r2SCAN predicts that rhombohedral Cl1 N1 Sr2 (space group R3̄m, rhombohedral) (300 K) has a force from third-order IFCs as % of that from second-order IFCs at classical thermal displacements of 17, a Γ_4ph as a percentage of Γ_total for heat-carrying phonons of 11 and a 100 × κC/(κP + κC) of 3.
r2SCAN+rVV10 shifted to the HSE06 gap predicts that monoclinic C₆H₅BF₂O₂ (space group P2₁/c, monoclinic) has a principal refractive index at 589 nm (axis close to the bc-plane normal) of 1.58, a RI at 589 nm (along b) of 1.75 and an index of refraction at 589 nm for light polarized 9° from the c-axis of 1.87.
r2SCAN gives orthorhombic Al5 Ir2 Sr1 (space group Immm, orthorhombic) a principal EFG component Vzz at the Sr site of 7.74 ×10²¹ V/m², a Sr quadrupolar asymmetry parameter ηQ of 0.21, a Sr NQCC (absolute value) of 57.1 MHz and a highest NQR transition frequency for Sr of 9.48 MHz.
r2SCAN predicts that tetragonal Bi1 Cu1 O1 Pd1 (space group P4/nmm, tetragonal) has a crystallographic density Dx of 8.770 g/cm3, a mean nearest-neighbour distance of 2.356 angstrom, a lattice parameter a of 3.937 angstrom, a unit cell dimension c of 9.648 angstrom and a mean Bi-site bond distance (CN = 5) of 2.773 angstrom.
r2SCAN+U predicts that monoclinic Cr3 O8 Rb1 (space group C2/m, monoclinic) has a phonon cutoff frequency of 1033 cm^-1, an average phonon frequency of 404 cm^-1, an equivalent Debye temperature for the first phonon frequency moment of 775 K, a largest phonon band gap of 334 cm^-1, a zero-point vibrational energy of 75.2 meV/atom and a constant-volume specific heat capacity at 298 K of 0.585 J/g·K.
r2SCAN+rVV10 gives K3SbS3 (space group P213) a net magnetic moment μ of 0.0 μB/atom.
r2SCAN gives orthorhombic Ag1 F3 (space group Pnma, orthorhombic) (300 K) a median heat-carrier MFP of 4.9 nm, a median group velocity of heat-carrying phonons of 2.5 km/s and a median lifetime of heat-carrying phonons of 2.1 ps.
r2SCAN gives orthorhombic Ca1 Cu1 La1 Ni1 (space group Amm2, orthorhombic) an imaginary dielectric function ε2 (interband only) at 0.5 eV of 74, an imaginary dielectric function ε2 (interband only) at 0.75 eV of 46, an imaginary dielectric function ε2 (interband only) at 1 eV of 31, an imaginary dielectric function ε2 (interband only) at 1.25 eV of 23, an imaginary dielectric function ε2 (interband only) at 1.5 eV of 21 and an imaginary dielectric function ε2 (interband only) at 2 eV of 16.
r2SCAN gives L12 Fe₃Ga a Fe 3d PDOS at EF (states/eV/Fe atom) of 0.41, a Ga 4s PDOS at EF (states/eV/Ga atom) of 0.019 and a Ga 4p PDOS at EF (states/eV/Ga atom) of 0.22.
PET-OMAD-S (machine-learned potential) predicts that tetragonal Ag1 Al3 Ba1 (space group I4mm, tetragonal) has a minimum optical phonon frequency ω_min at the Γ point (imaginary modes negative) of 89.26 cm^-1.
BEEF-vdW gives CaCu5-type LaNi₅ (space group P6/mmm, hexagonal) a bulk elastic modulus of 125 GPa. Measurements on it find a bulk modulus of 126.8 GPa (single crystal).
r2SCAN+rVV10 predicts that cubic Cl12 K1 Pu4 (space group Im3̄, cubic) has a modulus of the Pu atomic spin moment with SO coupling of 4.75 Bohr magnetons and a total spin magnetic moment with spin-orbit coupling of 20.42 μB per formula unit.
r2SCAN with HSE06 band edges gives a bismuth-on-antimony antisite (BiSb) in kyawthuite (BiSbO₄) (growth conditions giving the lowest defect formation energy) (remark: further charges may be stable) a defect formation energy at the valence band maximum (q = -1) of 4.37 eV and a defect formation energy at the valence band maximum (q = -2) of 7.28 eV.
r2SCAN gives tetragonal Al5 Rh1 (space group I4/mcm, tetragonal) an enthalpy of formation of -0.5 eV atom⁻¹.
r2SCAN+rVV10 predicts that Pm-3m NiAl(111) on C2/m AlNbO4(001) (remark: this method failed a lab check: work of separation) has a W_sep of 0.91 J/m^2.
r2SCAN predicts that tetragonal Ga1 Ni2 Sc3 (space group P4/mmm, tetragonal) has a reflectivity for light of wavelength 450 nm of 42 %, a reflectivity for light of wavelength 550 nm of 43 %, a reflectivity for light of wavelength 633 nm of 44 % and a reflectivity for light of wavelength 650 nm of 44 %.